compound; space group; system; experiment; theory; remark; result
Y3Fe2; P4/mbm, No. 127; -; -; r²SCAN; -; "convex hull distance ΔE_hull 162 meV/atom; atomization energy per atom 4.18 eV atom⁻¹; density of states at the Fermi energy 1.04 per eV per atom; bare electronic specific heat coefficient γ 12.30 mJ/(mol K²); density ρ 5.24 g/cm³"
Cu2Al3 with nickel occupying 2 out of 8 copper sites; -; -; -; r²SCAN; -; "volume change relative to the constituent elements 1.55 %; Δ_fH -0.330 eV/atom; energy above the convex hull of competing phases -0.021 eV/atom"
In3SnO6; R-3, No. 148; -; -; r²SCAN; -; "C_v(50 K) 36 J/(mol K); C_v(100 K) 96 J/(mol K); C_v(200 K) 174 J/(mol K); C_v(298 K) 208 J/(mol K); C_v(600 K) 238 J/(mol K); C_v(1000 K) 245 J/(mol K)"
TbB3O6; Pbcn; -; -; r²SCAN; -; "C_v(50 K) 18 J/(mol K); C_v(100 K) 52 J/(mol K); C_v(200 K) 103 J/(mol K); C_v(298 K) 140 J/(mol K); C_v(600 K) 202 J/(mol K); C_v(1000 K) 229 J/(mol K)"
carbon dioxide (CO2); P42/mnm, No. 136; -; -; r2SCAN+rVV10, harmonic; relaxed again to a volume 8% smaller than its try's; "upper edge divided by lower edge of the lowest-frequency gap in the r2SCAN phonon spectrum (set to 1 without a gap) 3.46; E_ZPE (r2SCAN) 115.5 meV/atom; lattice vibrational entropy (r2SCAN, T = 298 K) 75.9 J/(mol K)"
Mg3Ag2Al; Fd-3m, No. 227; -; -; r²SCAN; -; "convex hull distance ΔE_hull 0.0 meV/atom; atomization energy per atom 2.58 eV atom⁻¹; density of states at the Fermi energy 0.28 per eV per atom; bare electronic specific heat coefficient γ 4.02 mJ/(mol K²); density ρ 4.60 g/cm³"
Ce2N2Se; P-3m1, No. 164; -; -; r²SCAN; -; "lattice vibrational entropy at 50 K 11.0 J/(mol K); lattice vibrational entropy at 100 K 41.0 J/(mol K); lattice vibrational entropy at 200 K 95.5 J/(mol K); lattice vibrational entropy at 298 K 136.5 J/(mol K); lattice vibrational entropy at 600 K 217.0 J/(mol K); lattice vibrational entropy at 1000 K 279.5 J/(mol K)"
Y2HfS5; Pnma, No. 62; -; -; r²SCAN; -; "lattice vibrational entropy at 50 K 17.6 J/(mol K); lattice vibrational entropy at 100 K 66.4 J/(mol K); lattice vibrational entropy at 200 K 161.6 J/(mol K); lattice vibrational entropy at 298 K 230.4 J/(mol K); lattice vibrational entropy at 600 K 363.2 J/(mol K); lattice vibrational entropy at 1000 K 464.0 J/(mol K)"
Y2ZnS4 thiospinel; -; -; -; r²SCAN; -; "lattice vibrational entropy at 50 K 18.9 J/(mol K); lattice vibrational entropy at 100 K 65.1 J/(mol K); lattice vibrational entropy at 200 K 150.5 J/(mol K); lattice vibrational entropy at 298 K 212.8 J/(mol K); lattice vibrational entropy at 600 K 329.0 J/(mol K); lattice vibrational entropy at 1000 K 417.2 J/(mol K)"
barium tritelluride (BaTe3); Pmm2, No. 25; -; -; r2SCAN+rVV10; -; "convex hull distance ΔE_hull 66 meV/atom; atomization energy per atom 3.45 eV atom⁻¹; density of states at the Fermi energy 0.18 per eV per atom; bare electronic specific heat coefficient γ 1.68 mJ/(mol K²); density ρ 5.80 g/cm³; heat of formation with spin-orbit effects included -1.015 eV atom⁻¹"
Na4Mn3USe8; R-3m, No. 166; -; -; r²SCAN; -; "convex hull distance ΔE_hull 19 meV/atom; atomization energy per atom 3.68 eV atom⁻¹; density of states at the Fermi energy 0.14 per eV per atom; bare electronic specific heat coefficient γ 5.4 mJ/(mol K²); density ρ 5.08 g/cm³; heat of formation with spin-orbit effects included -1.208 eV atom⁻¹"
Mg3Pd3In2; Immm; -; -; r²SCAN; -; "convex hull distance ΔE_hull 42 meV/atom; atomization energy per atom 3.33 eV atom⁻¹; density of states at the Fermi energy 0.32 per eV per atom; bare electronic specific heat coefficient γ 6.00 mJ/(mol K²); density ρ 6.94 g/cm³"
amorphous HfZrYSiOxNy (Hf:Zr:Y:Si = 54:20:15:11, O:N = 65:35); -; -; -; r2SCAN+rVV10; a learned potential made the glass; "S_vib(300 K) 2.36 k_B per atom; zero-point energy (ZPE) 70.9 meV/atom"
TiV4W; F-43m, No. 216; -; -; PBEsol+DMFT; -; γ 34.926 mJ/(mol K²)
Zr5Ir3; P63/mcm, No. 193; -; Zr5Ir3 (P6122): volume 20.09 Å³/atom (diffraction); r²SCAN; -; "V(300 K) 19.50 Å³/atom; mass density at room temperature 10.99 g/cm³; bulk modulus K_0 in the static approximation 165 GPa; volumetric elastic modulus at 0 K 163 GPa; volumetric elastic modulus at room temperature 159 GPa; isobaric heat capacity at room temperature 201.6 J/(mol K)"
TiGe2O6; C2/c, No. 15; -; -; r²SCAN; -; "lattice vibrational entropy at 50 K 10.8 J/(mol K); lattice vibrational entropy at 100 K 39.6 J/(mol K); lattice vibrational entropy at 200 K 103.5 J/(mol K); lattice vibrational entropy at 298 K 160.2 J/(mol K); lattice vibrational entropy at 600 K 288.0 J/(mol K); lattice vibrational entropy at 1000 K 394.2 J/(mol K)"
CoAg2Cu2; I4/mmm, No. 139; -; -; PBEsol+DMFT; -; γ 70.50 mJ/(mol K²)
Zn2InCr3S8; R-3m, No. 166; -; -; r²SCAN; -; "lattice vibrational entropy at 50 K 24 J/(mol K); lattice vibrational entropy at 100 K 95 J/(mol K); lattice vibrational entropy at 200 K 246 J/(mol K); lattice vibrational entropy at 298 K 363 J/(mol K); lattice vibrational entropy at 600 K 592 J/(mol K); lattice vibrational entropy at 1000 K 767 J/(mol K)"
double perovskite La2NiTiO6; -; -; -; r2SCAN+U, quasi-harmonic to first order, at constant pressure, with the electrons' part, if any; -; heat capacity at constant pressure at room temperature (r2SCAN+U) 204 J/(mol K)
Co2Ni3Cu; P4/mmm, No. 123; -; -; r²SCAN; -; "convex hull distance ΔE_hull 30 meV/atom; atomization energy per atom 4.54 eV atom⁻¹; density of states at the Fermi energy 0.72 per eV per atom; bare electronic specific heat coefficient γ 10.20 mJ/(mol K²); density ρ 9.24 g/cm³"
CuAu3Zn2; Cmmm, No. 65; -; -; r²SCAN; -; "convex hull distance ΔE_hull 6 meV/atom; atomization energy per atom 3.02 eV atom⁻¹; density of states at the Fermi energy 0.26 per eV per atom; bare electronic specific heat coefficient γ 3.66 mJ/(mol K²); density ρ 14.29 g/cm³; heat of formation with spin-orbit effects included -0.180 eV atom⁻¹"
La6Sn2CN; Fm-3m, No. 225; -; -; r²SCAN; -; "convex hull distance ΔE_hull 0.0 meV/atom; atomization energy per atom 5.13 eV atom⁻¹; density of states at the Fermi energy 0.56 per eV per atom; bare electronic specific heat coefficient γ 13.3 mJ/(mol K²); density ρ 6.61 g/cm³; heat of formation with spin-orbit effects included -0.884 eV atom⁻¹"
Ru2Pt3; R-3m, No. 166; +0.8% equibiaxial strain in (0001); -; PBEsol+DMFT; -; γ 13.945 mJ/(mol K²)
La4FeZn; C2/c, No. 15; -; -; r²SCAN; -; "convex hull distance ΔE_hull 111 meV/atom; atomization energy per atom 3.65 eV atom⁻¹; density of states at the Fermi energy 0.95 per eV per atom; bare electronic specific heat coefficient γ 13.38 mJ/(mol K²); density ρ 6.28 g/cm³"